DFT results

compound & space group & system & functional & remark & result & measured \\
\hline
AgCo4Ru2 & R3m & constrained to the Ru2Co4Cu lattice & PBEsol & - & net moment 0.8 μB/atom & - \\
CCr3N & Cmcm & (110) slab, t_film = 10.5 Å & HSE06 & - & theoretical band gap 0.0 eV & - \\
Cu8Li3 & P-1 & - & r²SCAN & - & bulk modulus 96 GPa & - \\
B6Mn5 & Cmmm & u: 7.0, double counting: fixed, bands: pbesol, kelvin: 600 & PBEsol+DMFT at 600 K with U = 7 eV and a fixed double counting & - & magnetic ions' share of the states at the poorer edge of the gap by DMFT, taken as 0 if there is no gap or a wide band sets it 0.00 % & - \\
F2Rb & I4/mmm & - & AM05 & - & lowest optical phonon at the zone centre (negative if imaginary) 82.44 cm⁻¹ & - \\
PdPt2Ru & R-3m & - & r²SCAN & - & states at Fermi level with spin-orbit coupling 1.29 per eV per atom & - \\
wurtzite gallium nitride & - & Ga vacancy neighboring O substituting for N & r²SCAN & - & binding energy (positive if they attract) (O_N(+1) + v_Ga(0) → O_N–v_Ga(+1)) 0.95 eV; binding energy (positive if they attract) (O_N(+1) + v_Ga(-1) → O_N–v_Ga(0)) 1.70 eV; binding energy (positive if they attract) (O_N(+1) + v_Ga(-2) → O_N–v_Ga(-1)) 2.07 eV; binding energy (positive if they attract) (O_N(+1) + v_Ga(-3) → O_N–v_Ga(-2)) 2.46 eV & - \\
c-boron nitride & - & Mg substituting for B neighboring Be substituting for B & HSE06 & - & transition level above valence band (0/-1) 0.55 eV; transition level below conduction band (0/-1) 5.24 eV; transition level above valence band (-1/-2) 1.84 eV; transition level below conduction band (-1/-2) 3.96 eV & - \\
KNp2Se6 & Immm & - & r2SCAN+rVV10 & - & unscreened plasma energy of free electrons 0.89 eV; lowest plasmon 16.20 eV; sunlight absorbed by an opaque piece 77 %; daylight through a 10 nm film 71 %; mean interband ε2 from 800 to 2500 nm 3.2 & - \\
ilmenite-type sodium niobate & R-3 & - & DD-RSH-CAM & - & theoretical smallest direct gap 7.308 eV & NaNbO3 (Pbcm): smallest direct gap 4.45 eV (295 K, spectroscopic ellipsometry) \\
MoO8P2Sr & P-1 & - & r2SCAN+U & - & electron density of states mass 23 m_e; effective density of conduction states at 300 K 2.8e+21 per cm³; distance to the next conduction band of its spin 1.13 eV; hole mass 38 m_e; hole density of states mass 18 m_e; effective density of valence states at 300 K 1.9e+21 per cm³ & - \\
Cu7PdZn4 & P-1 & - & r²SCAN & - & states at the Fermi level 0.27 per eV per atom & - \\
Cr5Ge & R-3m & - & r²SCAN & - & largest atomic moment 2.93 μB; magnetisation 0.00 T; size of the spin polarisation at Fermi level 0.00 % & - \\
Se4SnTb2 & P2/m & - & HSE06 & - & density 6.08 g/cm³; energy above competing phases 48 meV/atom & - \\
Ag2Se3Si & Cc & - & LDA & doubtful: it includes the strain energy of another functional's geometry & energy of formation -0.2 eV/atom & - \\
Co4FeNi8 & C2/m & - & r2SCAN with spin–orbit coupling & - & spin magnetisation 1.33 T & - \\
Br5CsLiY & C2/c & - & HSE06 & - & theoretical band gap 5.2 eV & - \\
GaKSb4 & Pnma & - & r2SCAN+rVV10 & - & elastic constant (C11) 38.1 GPa; elastic constant (C12) 18.0 GPa; elastic constant (C13) 12.9 GPa; elastic constant (C22) 76.4 GPa; elastic constant (C23) 12.6 GPa; elastic constant (C33) 44.0 GPa & - \\
AgS2 & P2/c & - & r²SCAN & - & states at the Fermi level 0.15 per eV per atom & - \\
AsBBaPt2 & I4mm & - & PET-OMat-S (machine-learned potential) & - & lowest optical phonon at the zone centre (negative if imaginary) 23.14 cm⁻¹ & - \\
Au2Mg & C2/m & - & r²SCAN & - & field gradient Vzz (Mg) 0.34 ×10²¹ V/m²; field gradient's asymmetry (Mg) 0.90; quadrupole coupling size (Mg) 1.65 MHz; highest NQR line (Mg) 0.444 MHz & - \\
TaV8W3 & P3m1 & - & r²SCAN & - & colour CIELAB (L*) 82; colour CIELAB (a*) 0.00; colour CIELAB (b*) -2; colour CIELAB (C*) 2 & - \\
CaS2Si3 & R-3m & - & r²SCAN & - & volume 22 Å³/atom & - \\
C22H24O4S2 & P-1 & - & r2SCAN+rVV10 & - & electrons per atom (filled shells, C 2p) 2.8; band centre from the valence band top (filled shells, C 2p) -5.45 eV; electrons per atom (filled shells, H 1s) 0.7; band centre from the valence band top (filled shells, H 1s) -5.92 eV; electrons per atom (filled shells, O 2p) 4.4; band centre from the valence band top (filled shells, O 2p) -4.47 eV & - \\
FeGaO6Y2 & P21/c & (111) slab & r2SCAN+U & - & surface ionization energy 6.2 eV & - \\
NaLaOsO6 & P312 & - & r2SCAN shifted to the HSE06 gap & - & theoretical onset above band gap 0.16 eV; onset of direct absorption at 10 per μm 2.59 eV; direct absorption at 589 nm 0.00 per μm; efficiency of an ideal solar cell 0.5 μm thick by direct absorption 15.5 % & - \\
B6NbTi2 & P6/mmm & - & r²SCAN & - & absorption of a small sphere in water (400 to 700 nm) 15 μm²/μm³; absorption of a small sphere in water (700 to 1350 nm) 6.1 μm²/μm³ & - \\
Cl12GeSn5 & C2/m & - & r2SCAN+rVV10 & - & volume 29 Å³/atom & - \\
CaNb2O8Zr & I-4m2 & - & HSE06 & - & onset of strong absorption (10 per μm) 5.865 eV; reflectance at 589 nm 11.01 %; refractive index at 589 nm 1.993; extinction coefficient at 589 nm 0.000; refractive index at 193 nm 2.762; extinction coefficient at 193 nm 0.478 & - \\
Ir/InP(001) & - & - & r2SCAN with HSE06 band edges & this method failed a lab check: a barrier's change between two contacts on one III–V crystal; this method failed a lab check: a barrier's change between two nitrides or other such compounds on Si or Ge & electron barrier 0.59 eV; hole barrier 0.75 eV & - \\
CH6Cl3HgN & P32 & - & r2SCAN+rVV10 & - & volume 14 Å³/atom & - \\
La3Cu2Ga & Cmmm & - & r²SCAN & - & states at the Fermi level per eV per atom of its element (La 5d) 1.15; states at the Fermi level per eV per atom of its element (La 4f) 0.11; states at the Fermi level per eV per atom of its element (Cu 3d) 0.16; states at the Fermi level per eV per atom of its element (Ga 4s) 0.037; states at the Fermi level per eV per atom of its element (Ga 4p) 0.42 & - \\